Computed values

| Formula | Space group | Case | Theory | Remark | Result | experiment |
|---|---|---|---|---|---|---|
| Cu₂Cd₀.₅Zn₀.₅GeTe₄ | I4̄2m | randomly mixed alloy | r²SCAN+rVV10 | - | volume 27.5 Å³/atom | - |
| Bi1 I1 La4 O4 | Cmmm | temperature: 300 | r2SCAN meta-GGA | - | lattice thermal conductivity along c at 300 K by the Boltzmann equation in r2SCAN 4.79 W/(m K) | - |
| Cd2 Na1 P3 Zn2 | R3̄m | at T = 300 K | r2SCAN meta-GGA | - | median speed (heat carriers along the worst direction) 1.7 km/s; median lifetime (heat carriers along the worst direction) 45 ps | - |
| rock-salt strontium monotelluride | Fm3̄m | - | a fit to the RPA's screening (on r²SCAN's bands) | - | inverse range of the screening 1.15 Å⁻¹ | - |
| Bi1 Pd1 Pt1 | C2/m | - | r2SCAN meta-GGA | - | volume 20.3 Å³/atom | - |
| Ac1 I4 Li1 | C2/m | - | r²SCAN+rVV10 shifted to the HSE06 gap | - | onset of direct absorption at 1 per μm 4.30 eV; computed onset above band gap 0.99 eV; onset of direct absorption at 10 per μm 4.62 eV; direct absorption at 589 nm 0.00 per μm; efficiency of an ideal solar cell 0.5 μm thick by direct absorption 0.1 % | - |
| PbSnSSe | R-3m | - | DFT (PBEsol) | - | lowest optical phonon at the zone centre (negative if imaginary) 39.83 cm⁻¹ | - |
| orthorhombic Sr2Si | Pnma | - | r2SCAN meta-GGA | - | volume 33.4 Å³/atom | volume = 33.35 Å³/atom (diffraction) |
| Ag3 F1 S1 | R3 | holes in the valence band | r²SCAN + spin-orbit coupling | The undoped crystal's own electrons and holes change the coefficient by 10 μV/K or more up to 10¹⁸ per cm³ at 600 K and up to 10¹⁹ at 900 K, and the second set's often at heavier doping and lower temperature too. Those values, of which some even have their sign reversed, hang on the gap, and on giving electrons and holes the same relaxation time. r2SCAN usually makes a gap too narrow. HSE06 gives these bands a gap of 1.43 eV | highest power factor over relaxation time (with a coefficient of at least 100 microvolt per K, 300 K) 16 ×10¹⁰ W/(m K² s) | - |
| Nd(NH₂SO₃)₃·2H₂O | P1̄ | - | r²SCAN+rVV10 shifted to the HSE06 gap | 4f levels left out | onset of direct absorption at 1 per μm 7.57 eV; computed onset above band gap 0.11 eV; onset of direct absorption at 10 per μm 7.84 eV; direct absorption at 589 nm 0.00 per μm; efficiency of an ideal solar cell 0.5 μm thick by direct absorption 0.0 % | - |
| niobium(IV) sulfide | P4₂/mnm | at a pressure of 2.5 GPa | DFT (PBEsol) | - | lowest optical phonon at the zone centre (negative if imaginary) 28.64 cm⁻¹ | - |
| CsLiAg2Te2 | P-3m1 | - | SevenNet-0+D3(BJ) (machine-learned potential) | - | energy of formation -0.60 eV/atom | - |
| zinc oxide (0001̄) contacted by AuPb₃ | - | - | r²SCAN with HSE06 band edges | this method failed its lab check | electron barrier 0.82 eV; hole barrier 1.68 eV | - |
| amorphous Ge47S29Te24 | - | - | r²SCAN+rVV10 | a learned potential made the glass; this method failed its lab check; its conductivities tend to be low | Allen-Feldman thermal conductivity (600 K) 0.190 W/(m K) | - |
| ordered Cd₀.₇₅Zn₀.₂₅S | Pmm2 | - | vdW-DF-cx | - | energy of formation -0.76 eV/atom | - |
| Al1 C1 O1 Y1 | P6₃mc | - | r2SCAN meta-GGA | signs depend on the cell's orientation | second-harmonic coefficient (d33) -30.1 pm/V; second-harmonic coefficient (d31) 15.3 pm/V | - |